When SrLa2SnO6 [No. 148] is calculated with r2SCAN, the rms displacement along one axis at 298 K (Sr) is 0.080 Å, the rms displacement along one axis at 298 K (La) is 0.084 Å, the rms displacement along one axis at 298 K (Sn) is 0.065 Å and the rms displacement along one axis at 298 K (O) is 0.101 Å.
When Pd2Ag2Zn [No. 139] is calculated with PET-OMat-S (machine-learned potential), the lowest optical phonon at the zone centre (negative if imaginary) is 83.76 cm⁻¹.
We ran HSE06 on La4SnAs2S [No. 10] and found that its calculated band gap with spin-orbit coupling is 0.00 eV.
We ran r2SCAN on AgZn3Ga12 [No. 12] (remark: elastically unstable) and found that its elastic constant (C46) is 0.4 GPa.
When PdGa [P213] is calculated with BLYP, the energy of formation is -0.52 eV/atom. Experimentally, it has a formation enthalpy of -143 kJ/mol (by high-temperature direct synthesis calorimetry).
We ran r2SCAN on Mn2Pd8Pt [No. 12] and found that its volume is 14.9 Å³/atom.
We ran r²SCAN+rVV10 with HSE06 band edges on a L12 NbRh3(110)/B3 BeTe(110) Schottky contact (remark: this method failed a lab check: a barrier's change between two metals on one substrate) and found that its electron barrier is 1.73 eV and its hole barrier is 0.65 eV.
When CuGa [No. 12] is calculated with r2SCAN, the mean Bader basin volume (Cu) is 13.2 Å³ and the mean Bader basin volume (Ga) is 14.8 Å³.
We ran r2SCAN on Ba3BiPd2O9 [No. 15] and found that its mean Bader charge (Ba) is 1.62 e, its mean Bader charge (Bi) is 2.37 e, its mean Bader charge (Pd) is 1.41 e and its mean Bader charge (O) is -1.11 e.
We ran r2SCAN on HfZrCS [No. 186] and found that its quadrupole coupling size (Zr) is 2.89 MHz, its highest NQR line (Zr) is 0.867 MHz, its field gradient Vzz (C) is 0.42 ×10²¹ V/m², its field gradient's asymmetry (C) is 0.00, its field gradient Vzz (S) is 2.87 ×10²¹ V/m² and its field gradient's asymmetry (S) is 0.00.
We ran r²SCAN with HSE06's shift on a-Ge–Sb–S (18 at.% Ge, 47 at.% Sb and 35 at.% S) (remark: a learned potential made the glass) and found that its refractive index at 1550 nm is 4.262.
When PdS2/WSeTe bilayer is calculated with r²SCAN+rVV10 with HSE06 band edges, the electron barrier from the lower sheet into the upper is -0.756 eV.
We ran DD-RSH-CAM on a Se-site vacancy in SiSe2 [No. 14] (site 4e at 0.49 0.19 0.73) and found that its transition level above valence band (+2/0) is 0.62 eV, its transition level below conduction band (+2/0) is 3.25 eV, its transition level above valence band (0/-1) is 3.26 eV, its transition level below conduction band (0/-1) is 0.61 eV, its transition level above valence band (-1/-2) is 3.57 eV and its transition level below conduction band (-1/-2) is 0.30 eV.
We ran r²SCAN+rVV10 on Cd2TeF2 [No. 164] and found that its density is 6.81 g/cm³, its energy above competing phases is 120 meV/atom and its cohesive energy is 2.97 eV/atom.
We ran r2SCAN on Ti2Pt3Si4 [No. 64] and found that its field gradient Vzz (Ti) is -3.97 ×10²¹ V/m², its field gradient's asymmetry (Ti) is 0.55, its quadrupole coupling size (Ti) is 23.7 MHz and its highest NQR line (Ti) is 4.92 MHz.
When Ca2Pd3CuAl4 [P-4m2] is calculated with r2SCAN, the bulk modulus is 91 GPa.
When HgGa4P4Te [No. 160] is calculated with OFR2, the volume is 22.3 Å³/atom.
When Cr3Ir [Pm-3n] is calculated with MS2, the longitudinal speed of sound is 6.02 km/s, the transverse speed of sound is 3.37 km/s and the Debye temperature is 477 K. Experiment gives it a Debye temperature of 449 K (calorimetric, specific heat).
We ran PET-OMat-S (machine-learned potential) on Fe6Co2PdPtNi6 [No. 42] and found that its transverse speed of sound in a polycrystal is 2.793 km/s and its elastic Debye temperature is 404.6 K.
We ran r2SCAN on Hf3Be4C5 [No. 166] and found that its energy of formation is -0.64 eV/atom.
We ran r²SCAN+rVV10 on a neutral S-site vacancy in 3R-MoSeS (S-rich) and found that its unrelaxed formation energy is 3.46 eV and its change of net moment is 0.0 μB.
We ran r²SCAN with HSE06 band edges on Ni incorporated on the Zr sublattice in ferroelectric orthorhombic ZrO2 (remark: further charges may be stable) and found that its transition level above valence band (-1/-2) is 1.85 eV, its transition level below conduction band (-1/-2) is 3.64 eV, its transition level above valence band (-2/-4) is 4.87 eV and its transition level below conduction band (-2/-4) is 0.63 eV.
When Sc2PSe [Pmmn] (+1.5% biaxial strain in the (001) plane) is calculated with r²SCAN+SOC, the density of states within about 0.2 eV of the Fermi level is 0.355 states/eV per atom.
When MnIr3 [No. 139] (spins parallel) is calculated with HSE06, the calculated band gap is 0.00 eV.
We ran PET-MAD-S 1.6 (machine-learned potential) on vacancy-ordered double perovskite Cs2TeCl6 [No. 225] and found that its volume is 32.6 Å³/atom. When Cs2TeCl6 (Fm-3m) is measured, the volume is 31.69 Å³/atom (diffraction).
When RbGd2CuSeS3 [No. 63] is calculated with r2SCAN, the quadrupole coupling size (Gd) is 96.8 MHz, the highest NQR line (Gd) is 48.8 MHz, the field gradient Vzz (Cu) is -1.96 ×10²¹ V/m², the field gradient's asymmetry (Cu) is 0.54, the quadrupole coupling size (Cu) is 10.4 MHz and the highest NQR line (Cu) is 5.45 MHz.
When an O-site vacancy in tetragonal double perovskite Sr2GaSbO6 (site 4e at 0 0 0.25) is calculated with r²SCAN with HSE06 band edges (remark: further charges may be stable), the zero phonon line (hole capture at charge +1) is 2.37 eV, the relaxation energy (hole capture at charge +1) is 1.24 eV, the mean phonon energy (hole capture at charge +1) is 49 meV, the lower bound on the Huang Rhys factor (hole capture at charge +1) is 25.1, the classical barrier to nonradiative capture (hole capture at charge +1) is 0.26 eV and the emission peak if radiative (hole capture at charge +1) is 1.13 eV.
We ran MACE-MPA-0 (machine-learned potential) on Ca2SnGeSe4 [P2/m] (-1.5% biaxial strain in the (001) plane) (remark: without LO-TO splitting) and found that its top optical phonon is 203 cm-1.
We ran r²SCAN shifted to the HSE06 gap on In3Ta3O6(BO3)2 [No. 189] and found that its calculated onset above band gap is 0.77 eV, its onset of direct absorption at 10 per μm is 3.91 eV, its direct absorption at 589 nm is 0.00 per μm and its efficiency of an ideal solar cell 0.5 μm thick by direct absorption is 4.2 %.
When Ba2AgSb [No. 225] is calculated with r²SCAN+rVV10, the bulk over shear modulus is 1.68, the longitudinal sound speed is 3.16 km/s, the transverse sound speed is 1.82 km/s, the mean sound speed is 2.02 km/s, the Debye temperature is 183 K and the minimum lattice thermal conductivity is 0.35 W/(m K).
We ran r²SCAN+rVV10 on CrFe3As3 [No. 9] and found that its calculated band gap is 0.00 eV.
We ran r2SCAN on FePt2Au [R-3m] and found that its absorption of a small sphere in water (400 to 700 nm) is 17 μm²/μm³ and its absorption of a small sphere in water (700 to 1350 nm) is 3.1 μm²/μm³.